DFT results

Crystal  Space group  Case  Method  Remark  Result  experimental value
Ba2 Pd3 Sr2  No. 12  -  r2SCAN  -  magnetisation 0.014 T; spin polarisation at Fermi level -5 %  -
Nb1 Sn1 Y1  No. 129  -  r2SCAN  -  mean interband ε2 from 800 to 2500 nm 18  -
Cs3 Rb1 Sn2 Zn2  No. 6  -  r2SCAN  -  hole mass (at 12° from a) 0.93 m_e; hole mass (along b) 1.5 m_e; hole mass (at 12° from the normal to the ab plane) 3.3 m_e  -
Sc2MnZn3  P63/mmc  -  r2SCAN  -  reflectance (450 nm) 46 %; reflectance (550 nm) 54 %; reflectance (633 nm) 60 %; reflectance (650 nm) 61 %  -
B3 Na3 O9 Sc2  No. 167  -  r2SCAN  has imaginary modes; without LO-TO splitting  highest zone-center phonon frequency 1396 cm-1  -
F6 Pd1 Si1  No. 166  -  PBEsol  doubtful  volume 22.5 Å³/atom  -
CaMnSe2  R-3m  at 600 K  r2SCAN  -  frequency below which heat is carried (50%) 72 cm-1; frequency below which heat is carried (90%) 147 cm-1  -
Hf2 S6 Sn1  No. 164  -  M06-SX  -  calculated band gap 2.13 eV  -
Ca1 O6 Rh1 Sr2  No. 14  -  r2SCAN  -  electron mass (along b) 0.67 m_e; electron mass (along a) 0.84 m_e; electron mass (normal to the ab plane) 19 m_e  -
TiMnCoSi  F-43m  -  r2SCAN  -  static dielectric constant 53.0  -
amorphous La2Si2O7  -  P on La's site  HSE06  this method missed its lab check; a learned potential made the glass  standard deviation over sites of the vertical level above valence band (charge +1 to 0) 0.16 eV; standard deviation over sites of the vertical level above valence band (charge 0 to +1) 0.22 eV; standard deviation over sites of the vertical level above valence band (charge -1 to 0) 0.57 eV  -
Al6 Ga2 Pt1  No. 71  -  r2SCAN  -  mean Bader charge (Pt) -4.57 e; mean Bader charge (Ga) -2.55 e; mean Bader charge (Al) 1.61 e  -
Cu2 Ga3 Sr1  No. 63  -  r2SCAN  -  bulk modulus 79 GPa  -
ordered Mg0.5Zn0.5F2  No. 30  at 300 K  r2SCAN  -  frequency below which heat is carried in 100 nm grains (50%) 89 cm-1; frequency below which heat is carried in 100 nm grains (90%) 247 cm-1  -
monoclinic LiYO2  No. 14  -  r2SCAN  -  electron Frohlich coupling 2.00; electron polaron binding 151 meV; electron polaron mass 0.73 m_e; mean longitudinal polar phonon 73 meV  -
wurtzite MgTe  P63mc  +1.5% biaxial strain in the (0001) plane, other dimensions held  HSE12s  -  calculated smallest direct gap 3.143 eV; energy relative to the unstrained cell 3.965 meV/atom; mean in-plane stress, positive in tension 1.248 GPa  unstrained MgTe (β, wurtzite, P63mc): band gap = 3.49 eV (direct)
As2 Mn1 Ni7 Te2  No. 139  -  r2SCAN  -  nearest neighbours (Ni–As) 2.30 Å; nearest neighbours (Mn–Ni) 2.53 Å; nearest neighbours (Ni–Ni) 2.53 Å; nearest neighbours (Ni–Te) 2.58 Å  -
Mg2 Se2 Sn3 Te3  No. 71  +0.75% biaxial strain in the (001) plane  PBE0  -  calculated band gap 1.25 eV  -
Cu3 Er3 Sb4  No. 220  -  r2SCAN  -  highest phonon frequency 214 cm-1; mean phonon frequency 125 cm-1; Debye temperature of the mean phonon frequency 240 K; widest phonon gap 8 cm-1; zero point energy 23.3 meV/atom; isochoric specific heat at 298 K 0.204 J/(g K)  -
C10H16Cl6  No. 15  -  r2SCAN+rVV10  -  elastic constant (C11) 23.2 GPa; elastic constant (C12) 6.0 GPa; elastic constant (C13) 7.4 GPa; elastic constant (C22) 27.3 GPa; elastic constant (C23) 5.0 GPa; elastic constant (C33) 32.4 GPa  -
ordered W0.75Mo0.25S2  No. 187  -  GW (G0W0 from r2SCAN)  -  calculated band gap 1.41 eV  W0.75Mo0.25S2 (alloy, P63/mmc): optical gap = 1.9 eV (1 layer, reflectance contrast at room temperature)
Ce2NpHfN6  P21/c  -  r2SCAN  -  electron density of states mass 20 m_e; effective density of conduction states at 300 K 2.2e+21 per cm³; distance to the next conduction band of its spin 0.00 eV; hole density of states mass 25 m_e; effective density of valence states at 300 K 3.1e+21 per cm³; distance to the next valence band of its spin 0.00 eV  -
Ti2Mn3Fe  P63/mmc  -  r2SCAN  -  resistivity times mean free path along worst axis 30.2 ×10⁻¹⁶ Ω m²  -
Li2BeGeSe4  I-4  -  r2SCAN  -  bulk over shear modulus 1.97; longitudinal sound speed 4.24 km/s; transverse sound speed 2.33 km/s; mean sound speed 2.60 km/s; Debye temperature 277 K; minimum lattice thermal conductivity 0.64 W/(m K)  -
V2CdBr6  C2/m  sheet, 2 layers  HSE06+D3  not the ground state  cleavage energy 0.16 J/m2  -
S8 Sn1 Ta1 W2  No. 156  +2% uniaxial strain along [11-20]  LDA  -  density of states within about 0.4 eV of the Fermi level 0.224 states/eV per atom  -
Co1 Ge1 Mg1  No. 129  -  PBEsol  -  density 5.73 g/cm³; energy above competing phases -67 meV/atom; states at Fermi level 0.56 per eV per atom  -
Tl2AgScF6  Fm-3m  -  HSE06  -  calculated least direct gap 4.40 eV; calculated band gap with spin-orbit coupling 3.92 eV; calculated least direct gap with spin-orbit coupling 4.15 eV  -
Co3 Ni1 Si8  No. 221  -  r2SCAN  -  elastic constant (C11) 269 GPa; elastic constant (C12) 157 GPa; elastic constant (C44) 115 GPa  -
Hf2 N3 Y2  No. 12  -  r2SCAN  -  reflectance (450 nm) 37 %; reflectance (550 nm) 37 %; reflectance (633 nm) 46 %; reflectance (650 nm) 49 %  -
P1 Pb1  No. 51  -  r2SCAN  -  spin polarisation of the current, negative for the minority spin 0.00 %; lowest plasma frequency of any direction 4.79 eV; highest plasma frequency of any direction 6.10 eV; resistivity times mean free path 19.3 10⁻¹⁶ Ω m²; resistivity times mean free path, along the best axis 15.6 10⁻¹⁶ Ω m²; resistivity times mean free path, along the worst axis 24.8 10⁻¹⁶ Ω m²  -
C5H5F5O2Zn  No. 2  -  r2SCAN+rVV10  -  electrons per atom (filled shells, O 2p) 4.7; band centre from the valence band top (filled shells, O 2p) -5.07 eV; electrons per atom (filled shells, F 2p) 5.1; band centre from the valence band top (filled shells, F 2p) -6.58 eV  -